When 4H-GaSe is calculated with r2SCAN+rVV10 and r2SCAN, the vibrational frequency with the highest IR intensity is 213 cm-1, the integrated IR intensity (strongest peak) is 227 km/mol, the total integrated IR intensity is 280 km/mol and the largest ωLO among the polar modes is 310 cm-1.

We ran r²SCAN on CaPd4Al8 (space group I4/mmm) and found that its average Bader volume per Ca atom is 13.3 Å^3, its average Bader volume per Pd atom is 25.7 Å^3 and its average Bader volume per Al atom is 11.7 Å^3.

When C19H15BBrNO2 (space group P-1) is calculated with r2SCAN+rVV10, the electron DOS effective mass is 6.7 mₑ, the conduction band effective density of states Nc at 300 K is 4.3e+20 per cm³, the energy separation between the two lowest conduction bands is 0.40 eV, the mh* is 14 mₑ, the valence band DOS mass is 8.4 mₑ and the valence-band effective DOS at 300 K is 6.1e+20 per cm³.

When TaCrCo (space group Imma) is calculated with r²SCAN, the bare intraband plasma frequency ħω_p is 3.38 eV, the minimum unscreened plasma energy over polarizations is 3.26 eV, the lowest-energy plasmon is 20.43 eV, the opaque-surface solar absorptance α_sol is 38 %, the fraction of daylight transmitted by a 10-nm-thick film is 13 % and the hyperbolic window width is 0.00 eV.

When NiPS4 (space group P-1) is calculated with r2SCAN+rVV10 (remark: without LO-TO splitting), the maximum zone-center phonon frequency (no LO-TO splitting) is 612 cm-1.

When SrRhZn2 (space group R-3m) is calculated with r²SCAN, the Fermi-level DOS projected onto Sr 4d orbitals (per eV per Sr atom) is 0.47, the Fermi-level DOS projected onto Rh 4d orbitals (per eV per Rh atom) is 0.42 and the Fermi-level DOS projected onto Zn 3d orbitals (per eV per Zn atom) is 0.011.

We ran r²SCAN on a neutral Mg antisite on the Ca site in Ca2MgZn4Ge3 (space group P-4m2) (30 atoms per supercell) and found that its average outward movement of the atoms coordinating the defect site is -0.013 Å and its maximum change in position of a host atom is 0.077 Å.

We ran r²SCAN on CaNiIn (space group C2/m) and found that its principal component of the electric field gradient at the calcium site is -2.17 ×10²¹ V/m², its asymmetry parameter of the electric field gradient at Ca is 0.03, its unsigned quadrupole coupling constant (QCC) of Ca is 2.14 MHz, its highest Ca NQR frequency is 0.459 MHz, its principal component of the electric field gradient at the nickel site is 3.19 ×10²¹ V/m² and its asymmetry parameter of the electric field gradient at Ni is 0.02.

We ran r²SCAN on HfTi4Ru (space group C2/m) and found that its imaginary part of the interband dielectric function at 3 eV is 20 and its imaginary part of the interband dielectric function at 5 eV is 11.

When Ag2Cu4F9 (space group C2/c) is calculated with r²SCAN, the net magnetization is 0.18 T and the spin polarization of the density of states at the Fermi level is -100 %.

When free carriers (electrons) in La2Sn2O7 (space group Fd-3m) is calculated with r2SCAN+SOC, the peak thermoelectric power factor per relaxation time at 300 K is 2.5 ×10¹⁰ W/(m K² s), the peak thermoelectric power factor per relaxation time at 600 K is 6.8 ×10¹⁰ W/(m K² s) and the peak thermoelectric power factor per relaxation time at 900 K is 12 ×10¹⁰ W/(m K² s).

We ran r²SCAN on Na4Sn (space group R-3m) and found that its net spin moment is 0.00 μB/atom.

When ScSF (space group P4/nmm) is calculated with r²SCAN (remark: doubtful), the static dielectric constant ε0 is 21.1.

When MgZnMo2O8 (space group P2) (+1.5% [010]/[001] shear strain) is calculated with r²SCAN, the E_strained − E_unstrained is 0.375 meV/atom and the shearing stress (τ) is 0.756 GPa.

When Li4Ca2MgSi2N6 (space group C2/m) is calculated with HSE, the high-frequency dielectric constant ε∞ is 4.29, the index of refraction (n) is 2.07, the birefringence Δn is 0.063, the below-gap reflectance is 0.122 and the high-frequency polarizability α∞ is 20.0 Å³ per formula unit.

When CaLaPTe (space group R3m) is calculated with r2SCAN and r2SCAN+rVV10 (remark: signs depend on the cell's orientation), the linear electrooptic coefficient r51 (ionic term) is -1.78 pm/V, the linear electrooptic coefficient r13 (ionic term) is -1.54 pm/V, the linear electrooptic coefficient r22 (ionic term) is 0.18 pm/V and the linear electrooptic coefficient r33 (ionic term) is -1.87 pm/V.

We ran r²SCAN on MgCdS2 (space group P3m1) (-1% uniaxial strain along [1-100]) and found that its lowest ω_opt(Γ) (< 0 if imaginary) is 63.38 cm-1.

When a substitutional Pr impurity at the Pb site in PbAs2O6 (space group P-31m) (under the most favorable growth conditions for the defect) is calculated with r2SCAN with HSE06 band edges, the defect formation energy at the valence band maximum (q = +1) is -1.21 eV and the defect formation energy at the valence band maximum (q = -1) is 5.46 eV.

We ran r2SCAN+SOC on free carriers (electrons) in BaMg2Si2O7 (space group C2/c) and found that its thermopower S with 1e+18 carriers/cm³ at 900 K is -530 uV/K, its thermopower S with 1e+19 carriers/cm³ at 900 K is -334 uV/K and its thermopower S with 1e+20 carriers/cm³ at 900 K is -152 uV/K.

We ran r²SCAN on TiMn2Pt (space group P4/mmm) and found that its magnetic moment at the Ti site is -1.12 μ_B, its magnetic moment at the Mn site is 3.57 μ_B and its magnetic moment at the Pt site is 0.14 μ_B.

When YZr4Ru5 (space group P4/mmm) is calculated with r²SCAN, the net spin moment is 0.00 μB/atom.

In experiments on Bi2Se3 (R-3m), the formation enthalpy is -139 kJ/mol (at 298 K, by electromotive force measurements). We ran rev-vdW-DF2 on Bi2Se3 (space group P-3m1) and found that its ΔEf is -0.39 eV/atom.

When SbNS (space group P21/c) is calculated with r2SCAN+rVV10, the K/G is 1.95, the longitudinal sound velocity vL is 2.12 km s⁻¹, the S-wave velocity VS is 1.17 km s⁻¹, the mean acoustic wave velocity is 1.30 km s⁻¹, the TD is 124 K and the glass limit of κ_lat is 0.25 W/(m·K).

When InAl2BP4 (space group Imm2) is calculated with GGA-PBEsol, the atomic volume is 19.2 Å³/atom.